Simulation summary

1. monoclinic PtIr5Rh4 (space group #12): r2SCAN meta-GGA E_above_hull 18 meV atom⁻¹, cohesive energy Ec 6.32 eV per atom, DOS at EF 1.05 per eV per atom, unenhanced Sommerfeld coefficient γ 24.6 mJ/(mol K²), mass density 18.45 g cm⁻³, ΔEf with SOC -0.029 eV per atom
2. tetragonal InMg (space group #141): r2SCAN meta-GGA E_above_hull 21 meV atom⁻¹, cohesive energy Ec 2.17 eV per atom, DOS at EF 0.38 per eV per atom, unenhanced Sommerfeld coefficient γ 1.78 mJ/(mol K²), mass density 5.02 g cm⁻³
3. antiperovskite Sr3SbN (space group Pm-3m): r2SCAN+rVV10 S_vib at 50 K 30.0 J/(mol K), S_vib at 100 K 79.0 J/(mol K), S_vib at 200 K 148.0 J/(mol K), S_vib at 298 K 193.5 J/(mol K), S_vib at 600 K 277.5 J/(mol K), S_vib at 1000 K 341.0 J/(mol K)
4. tetragonal Pt3Co (space group #129): PBEsol+DMFT γ 58.84 mJ/(mol K²)
5. amorphous Se51Ge49: r2SCAN+rVV10 (remark: a learned potential made the glass) phonon entropy Sph (T = 300 K) 4.82 k_B per atom, zero point energy EZP 26.3 meV atom⁻¹
6. M-YTaO4 (space group C2/c): r2SCAN meta-GGA V(300 K) 12.39 A^3/atom, mass density at 300 K 7.46 g cm⁻³, bulk modulus without zero-point or thermal effects 161 GPa, bulk modulus B at 0 K 157 GPa, bulk modulus B at 300 K 153 GPa, constant-pressure heat capacity at 300 K 115.2 J/(mol K); vs measured: YTaO4 (P2/c): volume = 12.22 Å³/atom (diffraction); YTaO4 (phase not stated): density = 7.5 g/cm³ (Nb-activated phosphor)
7. tetragonal Ga4Zn3CuY2 (space group #115): r2SCAN meta-GGA E_above_hull 31 meV atom⁻¹, cohesive energy Ec 3.28 eV per atom, DOS at EF 0.32 per eV per atom, unenhanced Sommerfeld coefficient γ 7.5 mJ/(mol K²), mass density 6.74 g cm⁻³
8. triclinic V3Ca5O12F (space group #2): r2SCAN meta-GGA S_vib at 50 K 29 J/(mol K), S_vib at 100 K 113 J/(mol K), S_vib at 200 K 294 J/(mol K), S_vib at 298 K 439 J/(mol K), S_vib at 600 K 750 J/(mol K), S_vib at 1000 K 1004 J/(mol K)